{"formula": "YSn2 (Cmcm, 12 atoms per cell)", "source": "measured", "unit-cell volume [Å³]": 308.9}
{"formula": "LaZn3As3 (Pnma, 28 atoms per cell, 296 K, diffraction)", "source": "measured", "unit-cell volume [Å³]": 599.6}
{"formula": "CdS (cubic, F-43m, Z = 4, 300 K)", "source": "measured", "unit-cell volume [Å³]": 198.4}
{"formula": "AlPd (FeSi type (B20), P213, 8 atoms per cell, high-temperature phase)", "source": "measured", "unit-cell volume [Å³]": 115.3}
{"formula": "Yb2Ga10Ru3 (P4/mbm, 30 atoms per cell, 293 K, diffraction)", "source": "measured", "unit-cell volume [Å³]": 491.9}
{"formula": "C5H6Cl2HgI2N2 (P-1, Z = 2, 150 K, diffraction)", "source": "measured", "unit-cell volume [Å³]": 602.9}
{"formula": "CaNi5 (CaCu5 type, P6/mmm, Z = 1)", "source": "measured", "unit-cell volume [Å³]": 84.11}
{"formula": "LaY (alloy, P63/mmc, Z = 2)", "source": "measured", "unit-cell volume [Å³]": 139.7}
{"formula": "La3S4 (I-43d, 28 atoms per cell, single crystal, 300 K)", "source": "measured", "unit-cell volume [Å³]": 664}
{"formula": "CeC2 (CaC2 type, I4/mmm, 6 atoms per cell)", "source": "measured", "unit-cell volume [Å³]": 97.25}
{"formula": "MnRh (Pm-3m, 2 atoms per cell, diffraction)", "source": "measured", "unit-cell volume [Å³]": 28.21}
{"formula": "CsCoO2 (Cmce, Z = 8, 300 K, neutron powder diffraction)", "source": "measured", "unit-cell volume [Å³]": 607.6}
{"formula": "Li2CrO4 (R-3, hexagonal axes, Z = 18, diffraction)", "source": "measured", "unit-cell volume [Å³]": 1598}
{"formula": "KHgSbS3 (C2/c, Z = 8, diffraction)", "source": "measured", "unit-cell volume [Å³]": 1272}
{"formula": "NaTl (B32, Fd-3m, 16 atoms per cell)", "source": "measured", "unit-cell volume [Å³]": 413.2}
{"formula": "SnSb (stistaite, trigonal, R-3m, hexagonal axes, Z = 12)", "source": "measured", "unit-cell volume [Å³]": 691.4}